Simulation summary

At the r2SCAN level, Sc2CoRu in #225 shows a N_3d(E_F) of Sc in states/(eV·Sc atom) of 0.54, a N_3d(E_F) of Co in states/(eV·Co atom) of 0.61 and a N_4d(E_F) of Ru in states/(eV·Ru atom) of 0.30.

According to r2SCAN with HSE06 band edges, Ca vacancy in CaCuN in P42/mmc (remark: further charges may be stable) has a (−/2−) thermodynamic transition level above the valence band edge of 0.15 eV and a (−/2−) thermodynamic transition level below the conduction band edge of 1.23 eV.

At the r2SCAN level, YNi2Ge2 in #139 shows a calculated E_gap of 0.00 eV.

At the r2SCAN+rVV10 level, Ba8BiSb3I4 in #166 shows a distance to the convex hull of 0.0 meV/atom, a cohesive energy per atom of 3.81 eV per atom, a crystallographic density D_x of 4.98 g/cc and a formation energy with SOC of -1.640 eV per atom.

According to r2SCAN, LaCoGa in C2/m has an elastic modulus c44 of 44.7 GPa, an elastic modulus c55 of 23.6 GPa, an elastic modulus c66 of 61.8 GPa, an elastic modulus c15 of 3.7 GPa and an elastic modulus c35 of -33.1 GPa.

According to HSE06+D3, NaYTe4O10 in #133 has a calculated E_gap of 4.57 eV.

At the r2SCAN+rVV10 with HSE06 band edges level, cubic cuprous oxide (110) grown on tetragonal Cu2CdSnTe4(001) shows a conduction-band offset (Cu2O minus Cu2CdSnTe4) of 1.22 eV.

According to r2SCAN, HoS in Fm-3m has a L* of 92, an a* of -5, a CIELAB yellow-blue coordinate b* of 25 and a colour coordinate C* (CIELAB) of 25.

According to r2SCAN, Na4HF3 in #221 has a min. optical phonon freq. at Γ (imag. as negative) of 143.8 1/cm, an average electronic part of the relative permittivity of 2.012, an orientationally averaged refractive index in the long-wavelength limit of 1.419 and an optical birefringence (extraordinary minus ordinary) of 0.000.

At the rVV10 level, Hf2ZrSeTe5 in #156 shows a calculated E_gap of 0.00 eV.

According to r2SCAN+U, MgMn2WO6 in #14 has a phonon free energy at 50 K of 64 meV/atom, a phonon free energy at 100 K of 62 meV/atom, a phonon free energy at 200 K of 53 meV/atom, a phonon free energy at 298 K of 35 meV/atom, a phonon free energy at 600 K of -54 meV/atom and a phonon free energy at 1000 K of -229 meV/atom.

Measurements on CsAlO2 (Fd-3m) find a volume of 16.60 Å³/atom (diffraction). At the r2SCAN level, CsAlO2 in #227 shows a mean atomic volume of 16.8 A^3/atom.